Computed values

Calculations on the Cr-Mn-Co compound CrMn₂Co in P4/mmm with r2SCAN meta-GGA yield a states at the Fermi level of 0.23 per eV per atom.

Calculations on tetragonal V₃S(110) deposited on orthorhombic SrSi₆N₈(100) with r²SCAN+rVV10 (remark: this method failed a lab check: work of separation) yield a work of separation of 2.54 J/m².

Calculations on the potassium calcium hydride K₃Ca₂H₇ in I4/mmm with r2SCAN meta-GGA yield an energy above hull of 32 meV/atom, a cohesive energy of 2.37 eV/atom and a density of 1.51 g/cm³.

When NbN (P63/mmc) is measured, the volume is 10.55 Å³/atom (diffraction). With DFT (PBEsol), we obtain for delta′-NbN in P6₃/mmc a volume of 10.6 Å³/atom.

With r²SCAN+D4, we obtain for Bi₂SbSe₃ in P-3m1 a computed band gap of 0.00 eV.

Calculations on the Sc-Ti-Ir compound ScTi₅Ir₆ in Immm with r2SCAN meta-GGA yield a bulk modulus of 230 GPa.

Calculations on p-type transport in thorium ruthenium phosphide ThRu₄P₁₂ in Im-3 with HSE06 with spin–orbit coupling yield a Seebeck coefficient at 300 K (doping 1e+18 per cm³) of 308 μV/K, a Seebeck coefficient at 300 K (doping 1e+19 per cm³) of 132 μV/K and a Seebeck coefficient at 300 K (doping 1e+20 per cm³) of 36 μV/K.

Calculations on Vac(In)× (site 1 of 4) in In₄Al₄PAs₇ in R3m (48 atoms/cell) with r2SCAN meta-GGA yield a mean outward shift of the defect site's first shell of neighbours of -0.258 Å and a largest shift of a host atom of 0.367 Å.

With r2SCAN meta-GGA, we obtain for CaBi2RuO8 in P2/m an elastic constant (C44) of 61.9 GPa, an elastic constant (C55) of 147 GPa, an elastic constant (C66) of 59.9 GPa, an elastic constant (C15) of -2.1 GPa, an elastic constant (C25) of -5.6 GPa and an elastic constant (C35) of 4.3 GPa.

With r2SCAN meta-GGA, we obtain for the lutetium gallium oxide LuGaO₃ in P6₃cm a bulk modulus of 185 GPa.

With r2SCAN meta-GGA, we obtain for the barium indium ruthenium oxide Ba₂InRuO₆ in P-3m1 a mean Bader basin volume (Ba) of 22.6 Å³, a mean Bader basin volume (In) of 10.9 Å³, a mean Bader basin volume (Ru) of 9.6 Å³ and a mean Bader basin volume (O) of 13.0 Å³.

With r²SCAN+rVV10 with HSE06 band edges, we obtain for P-4m2 HgCdTe2(001) [zincblende (100)] on I4/mmm Ca4Bi2O(001) a valence offset (film less substrate) of -0.653 eV and a conduction offset (film less substrate) of -1.14 eV.

With r2SCAN meta-GGA, we obtain for the Ca-Ag compound Ca₂Ag₇ in Cmcm an interband ε2 (0.5 eV) of 132, an interband ε2 (0.75 eV) of 54, an interband ε2 (1 eV) of 35, an interband ε2 (1.25 eV) of 21, an interband ε2 (1.5 eV) of 13 and an interband ε2 (2 eV) of 5.6.

With MACE-MPA-0+D3(BJ) (machine-learned potential), we obtain for Hg6MgS2Se5 in R3m a volume of 28.1 Å³/atom.

With r2SCAN meta-GGA, we obtain for the magnesium zinc antimonide MgZn₃Sb₃ in R-3 a states at the Fermi level of 0.29 per eV per atom.

With r²SCAN+U, we obtain for the calcium magnesium vanadium oxide CaMg₁₄VO₁₆ in P4/mmm a volume of 9.7 Å³/atom.

Calculations on a free-standing 2D crystal of W₃Mo₂S₇Se₃ in Cm (2L) with HISS+SOC (remark: doubtful) yield a surface ionization energy of 5.16 eV.

With r2SCAN meta-GGA, we obtain for La₄B₂N₅ in C2/m a permittivity at 633 nm (ε1) of 7.0 and a permittivity at 633 nm (ε2) of 3.0.

With r²SCAN+rVV10, we obtain for K₄Mg₂OsNbO₆F₆ in I4/mmm a magnetic moment of 0.00 μB/atom.

Calculations on UNb2O7 in Cmcm with r²SCAN+U yield a magnetic moment of 0.20 μB/atom.

Calculations on O on N's site next to P on Si's site in β-Si3N4 in P63/m with r2SCAN meta-GGA yield a metastable transition level above valence band (+2/+1) of 1.30 eV, a metastable transition level above valence band (+1/0) of 1.02 eV, a metastable transition level above valence band (0/-1) of 4.07 eV and a metastable transition level above valence band (-1/-2) of 3.66 eV.

With r2SCAN meta-GGA, we obtain for Pd2IrSe2 in Ibam a permittivity at 633 nm (ε1) of 2.5 and a permittivity at 633 nm (ε2) of 20.

Calculations on the (010) facet of Ca₂BiO₂(AsO₄) in Cmc2₁ (2 O termination above OAs, from the bulk band edges) with HSE06 hybrid DFT yield a surface electron affinity of 3.02 eV.

With r²SCAN+D3(BJ), we obtain for C₃₄H₂₄Te₂ in C2/c a hole mass (harmonic mean over directions) of 1.114 m_e.